DFT results

1. FeAs₂O₇ in C2: HSE calculated E_g^dir 0.63 eV
2. ordered Tl₂Ge₀.₅Si₀.₅S₃ in P1: HSE calculated E_g^dir 2.59 eV, calculated fundamental gap including spin–orbit effects 2.28 eV, calculated minimum direct band gap with spin-orbit coupling 2.42 eV
3. Rb₄SnO₄ in P1̄: HSE calculated E_g^dir 3.86 eV, calculated fundamental gap including spin–orbit effects 3.80 eV, calculated minimum direct band gap with spin-orbit coupling 3.86 eV
4. K2Cu(SO4)Cl2 in Pnma: HSE calculated E_g^dir 3.67 eV
5. BaIr₂P₂ in P3₂21: HSE calculated E_g^dir 0.50 eV, calculated fundamental gap including spin–orbit effects 0.34 eV, calculated minimum direct band gap with spin-orbit coupling 0.44 eV
6. Ag2MnSiSe4 in Pmn21: r²SCAN+rVV10 calculated E_g^dir 1.40 eV
7. CaMg₄Se₄S in I4/m: r²SCAN+rVV10 calculated E_g^dir 3.44 eV
8. Sr₂Bi₂O₂Te₃ in C2/m: HSE calculated E_g^dir 1.63 eV, calculated fundamental gap including spin–orbit effects 0.84 eV, calculated minimum direct band gap with spin-orbit coupling 0.84 eV
9. Pb₂Te₃ in C2/c: HSE calculated E_g^dir 0.84 eV
10. Fr2PbO3 in Cmcm: HSE calculated E_g^dir 2.62 eV, calculated fundamental gap including spin–orbit effects 2.60 eV, calculated minimum direct band gap with spin-orbit coupling 2.61 eV
11. Ba2PF in P3m1: HSE calculated E_g^dir 1.91 eV, calculated fundamental gap including spin–orbit effects 1.79 eV
12. V₂Ru₃As₂ in R3m: HSE calculated E_g^dir 0.79 eV
13. alpha-TiNBr in Pmmn: HSE calculated E_g^dir 1.60 eV
14. SrLa₂Co₃O₉ in C2/c: HSE calculated E_g^dir 0.62 eV
15. KNbO₂F₂ in P2₁/m: HSE calculated E_g^dir 4.37 eV, calculated fundamental gap including spin–orbit effects 4.27 eV
16. BaCeCuSe₃ in Cmcm: HSE calculated E_g^dir 2.24 eV
17. In2Se5 in C2/m: GW (G0W0 from r²SCAN) calculated E_g^dir 1.94 eV, Z factor at the valence band edge 0.74, quasiparticle weight at the conduction band minimum 0.77, calculated fundamental gap including spin–orbit effects 1.64 eV, calculated minimum direct band gap with spin-orbit coupling 1.92 eV
18. Tl2AgCo3F12 in R-3m: HSE calculated E_g^dir 2.60 eV, calculated fundamental gap including spin–orbit effects 2.45 eV
19. Ag₃Mg₂AsO₆ in P6₃/mcm: HSE calculated E_g^dir 2.09 eV, calculated fundamental gap including spin–orbit effects 2.08 eV
20. α-cristobalite SiO2 in P41212: GW (G0W0 from r²SCAN) calculated E_g^dir 9.59 eV, Z factor at the valence band edge 0.82, quasiparticle weight at the conduction band minimum 0.89; vs measured: SiO2 (P42/mnm): optical gap 8.75 eV (single crystal, 290 K, optical absorption threshold)
21. B-phase VO₂: HSE calculated E_g^dir 1.31 eV
22. C₂₃H₁₆ in P1̄: HSE calculated E_g^dir 3.54 eV, calculated fundamental gap including spin–orbit effects 3.45 eV
23. Sr₂PbO₄ in Pbam: GW (G0W0 from r²SCAN) calculated E_g^dir 3.07 eV, Z factor at the valence band edge 0.74, quasiparticle weight at the conduction band minimum 0.80, calculated fundamental gap including spin–orbit effects 2.98 eV, calculated minimum direct band gap with spin-orbit coupling 3.08 eV; vs measured: band gap 1.75 eV (orthorhombic Pbam, powder, 300 K, UV-Vis diffuse reflectance)
24. AcHCl2 in P21/m: HSE calculated E_g^dir 5.28 eV, calculated fundamental gap including spin–orbit effects 5.25 eV, calculated minimum direct band gap with spin-orbit coupling 5.27 eV
25. K₂PbSnCl₆ in R3: HSE calculated E_g^dir 3.78 eV, calculated fundamental gap including spin–orbit effects 3.01 eV, calculated minimum direct band gap with spin-orbit coupling 3.04 eV
26. Bi₂Ge₃O₉ in P6₃/m: HSE calculated E_g^dir 4.53 eV, calculated fundamental gap including spin–orbit effects 4.37 eV, calculated minimum direct band gap with spin-orbit coupling 4.37 eV
27. RaP3 in C2/m: HSE calculated E_g^dir 1.36 eV, calculated fundamental gap including spin–orbit effects 1.27 eV, calculated minimum direct band gap with spin-orbit coupling 1.36 eV
28. InICl₂ in P1̄: HSE calculated E_g^dir 3.59 eV, calculated fundamental gap including spin–orbit effects 3.39 eV, calculated minimum direct band gap with spin-orbit coupling 3.41 eV
29. KMnCl₃ in P4/mbm: HSE calculated E_g^dir 5.55 eV
30. MgO2 in Pa-3: HSE calculated E_g^dir 6.48 eV; vs measured: MgO2 (Pa-3): optical gap 4.41 eV (nanostructure, UV-Vis absorption)
31. K₂GeF₈ in C2/m: HSE calculated E_g^dir 5.82 eV, calculated fundamental gap including spin–orbit effects 5.81 eV
32. Cs₃MnO₄ in Imm2: HSE calculated E_g^dir 3.79 eV